crystal & space group & system & theory & remark & result & experimental value \\
\hline
strontiofluorite (strontium fluoride) & - & - & PBE & - & volume 17 Å³/atom & volume = 15.54 Å³/atom (diffraction) \\
barium nickel carbide BaNiC$_2$ & Amm2, No. 38 & - & r²SCAN & - & net magnetic moment 0.0 μB/atom & - \\
Au1 Br1 S2 & C2/m, No. 12 & - & r2SCAN+rVV10 & - & volume 23 Å³/atom & - \\
CdZnS2 & P-4m2 & - & HSE06 & - & computed least direct gap 2.54 eV & - \\
Ta2ReB2 & P4/mbm & - & PBEsol with the coupling to phonons & - & Sommerfeld coefficient γ 5.55 mJ/(mol K²) & - \\
B1 yttrium nitride & - & - & PBE & - & computed smallest direct gap 0.609 eV & smallest direct gap = 1.45 eV (powder, optical absorption edge) \\
copper mercury selenide Cu$_2$HgSe$_2$ & P-4m2, No. 115 & - & r2SCAN+rVV10 & - & formation energy -0.1 eV/atom & - \\
antiperovskite Sr$_3$NBi & - & - & PET-OMAD-S (machine-learned potential) & - & Poisson's ratio (Hill average) 0.162; longitudinal speed of sound in a polycrystal 4.259 km/s; transverse speed of sound in a polycrystal 2.704 km/s; elastic Debye temperature 292.9 K & - \\
Nb$_2$CrFe intermetallic & P4/mmm, No. 123 & - & PBEsol & - & lattice constant a 3.044 Å; lattice constant c 6.050 Å; density 8.701 g/cm³; mean distance to the nearest neighbour 2.629 Å; shortest distance between two atoms 2.628 Å & - \\
half-Heusler HfNiSi & - & -2.25% (001) biaxial strain & rSCAN & - & lowest optical phonon at the zone centre (negative if imaginary) 248.6 cm⁻¹ & - \\
CaBe2(BO3)2 & P-1 & - & r²SCAN & without LO-TO splitting & highest zone-center phonon frequency 1338 cm-1 & - \\
sodium palladium arsenide Na$_6$Pd$_2$As & P-62m, No. 189 & - & r²SCAN & - & width of the hyperbolic range of photon energy 0.39 eV; chroma C* 14; lightness L* 80; redness a* 2; yellowness b* 14; least plasma energy over polarisations 2.44 eV & - \\
AcIr3Al2 & P6/mmm & - & PBEsol with the coupling to phonons & - & Sommerfeld coefficient γ 16.33 mJ/(mol K²) & - \\
AgAuSn & R3m & on the lattice of AgInSn & r²SCAN & - & computed band gap 0.0 eV & - \\
ordered In$_{0.5}$Al$_{0.5}$N & R-3m, No. 166 & +1.12% shear deformation between [1-100] and [0001] & PBEsol on HSE06 bands + spin-orbit coupling & - & electron mobility at 300 K (mean over directions) 975.4 cm²/(V s); hole mobility at 300 K (mean over directions) 78.21 cm²/(V s) & - \\
PbMoO$_4$ (lead molybdate) & P4/nbm, No. 125 & - & the Bethe-Salpeter equation (on r2SCAN's bands) & - & binding energy of the lowest singlet exciton by the Bethe-Salpeter equation 0.296 eV; height of the first bright exciton above the lowest singlet 0.000 meV; best-polarised oscillator strength of the first bright exciton 4.0 per nm³ & - \\
zirconium niobium silicide ZrNbSi & P4/nmm, No. 129 & - & PBEsol, at 300 K with vibrations & - & volume at 300 K with vibrations by PBEsol 17.84 Å³ per atom & - \\
barium iridium hydride Ba$_3$Ir$_2$H$_{12}$ & P-3m1, No. 164 & - & r²SCAN & - & computed least direct gap 3.56 eV & - \\
gallium aluminum nitride Ga$_2$AlN$_3$ & I-4m2, No. 119 & - & LDA & - & volume 11 Å³/atom & - \\
Hf2TeO6 & C2/c & - & r2SCAN+rVV10 & - & computed least direct gap 2.89 eV & - \\
magnesium cadmium manganese oxide MgCdMnO$_3$ & P3m1, No. 156 & at the lattice parameters of MgCdZnO$_3$ & PBEsol & - & computed band gap 0.0 eV & - \\
PdPt3S4 & P42/m & - & HSE06 & - & computed band gap 1.3 eV & - \\
indium aluminum oxide InAlO$_3$ & C2/m, No. 12 & - & r²SCAN & - & density 5.35 g/cm³; energy above competing phases 36 meV/atom; cohesive energy 5.45 eV/atom & - \\
fluorite-type cobalt disilicide & Fm-3m, No. 225 & - & PBEsol & - & bulk modulus 196 GPa & CoSi2 (Fm-3m): bulk modulus = 158 GPa (298 K, 660 Å film on Si(100), from fitted C11 and C12, Brillouin scattering) \\